{"compound": "HgPuH₂Cl₈", "space_group": "P-1", "method": "r²SCAN+rVV10", "mercury 5d occupation number per atom": 10, "mean energy of the filled mercury 5d states measured from the valence band edge [eV]": -5.52, "plutonium 6d occupation number per atom": 2.2, "plutonium 5f occupation number per atom": 4.9, "mean energy of the filled plutonium 5f states measured from the valence band edge [eV]": -1.09, "hydrogen 1s occupation number per atom": 0.4}
{"compound": "Ti₂BiS", "space_group": "R3m", "method": "r2SCAN", "titanium 3d occupation number per atom": 3.1, "DOS-weighted average of E − E_F over occupied Ti 3d states [eV]": -2.34, "bismuth 6s occupation number per atom": 1.7, "DOS-weighted average of E − E_F over occupied Bi 6s states [eV]": -11.59, "bismuth 6p occupation number per atom": 3.6, "DOS-weighted average of E − E_F over occupied Bi 6p states [eV]": -3.23}
{"compound": "CsK₂Fe₈Te₈", "space_group": "Immm", "method": "r2SCAN", "shear modulus [GPa]": 12, "E-modulus [GPa]": 31}
{"compound": "Cs₃OI", "space_group": "Pm-3m", "system": "with the lattice vectors of Rb₃OI", "method": "PBEsol", "min. optical phonon freq. at Γ (imag. as negative) [1/cm]": -116.6}
{"compound": "LaZn₃As₃", "space_group": "R-3", "method": "r2SCAN", "atomic volume [Å^3/atom]": 22.7, "experiment": "LaZn3As3 (Pnma): volume = 21.41 Å³/atom (296 K, diffraction)"}
{"compound": "CsFeMoO5", "space_group": "Pna21", "system": "(010) surface", "method": "r2SCAN", "specific surface energy [J/m²]": 0.37}
{"compound": "indium monobismuthide", "space_group": "P4/nmm", "method": "r²SCAN+rVV10", "mean α_L (100 K) [10⁻⁶/K]": 11.9, "mean α_L (200 K) [10⁻⁶/K]": 12.6, "mean α_L (300 K) [10⁻⁶/K]": 12.8, "mean α_L (400 K) [10⁻⁶/K]": 12.9, "mean α_L (500 K) [10⁻⁶/K]": 12.9, "mean α_L (700 K) [10⁻⁶/K]": 13.0, "experiment": "linear thermal expansion coefficient = 61 10⁻⁶/K (B10 tetragonal, in the basal plane, 293 K)"}
{"compound": "Cs₂U₃HfO₁₂", "space_group": "R-3m", "method": "r2SCAN", "m_h* (ab plane) [m_e]": 7.9, "hole effective mass along the c axis [m_e]": 0.91}
{"compound": "SnTa2O6", "space_group": "C2/m", "system": "119Sn Mössbauer spectrum", "method": "r2SCAN", "δ_IS (Sn, rel. to CaSnO₃ or SnO₂) [mm/s]": 4.46, "quadrupole splitting (QS) at the Sn site [mm/s]": -0.33, "EFG V_zz (Sn) [×10²¹ V/m²]": 3.92, "η_Q(Sn)": 0.21}
{"compound": "InTc3O12", "space_group": "R3c", "method": "r2SCAN", "mean Bader charge on indium atoms [e]": 2.14, "mean Bader charge on technetium atoms [e]": 2.63, "mean Bader charge on oxygen atoms [e]": -0.84}
{"compound": "crystalline MoYC₂ gate on a-Al₂O₃, interfacial oxygen 4.5 nm⁻²", "method": "r²SCAN with HSE06 band edges", "remark": "a learned potential made the glass; doubtful", "Φ_Bp [eV]": 4.458}
{"compound": "Sr₂IrPt₃Ge₄", "space_group": "P-4m2", "method": "r2SCAN", "unscreened free-carrier plasma energy ħω_p [eV]": 4.21, "smallest principal Drude plasma energy ħω_p [eV]": 1.70, "first (lowest) plasmon energy [eV]": 14.55, "−Re(ε)/Im(ε) at a wavelength of 633 nm": 0.45, "opaque-surface solar absorptance α_sol [%]": 39, "visible transmittance T_vis at a film thickness of 10 nm [%]": 32}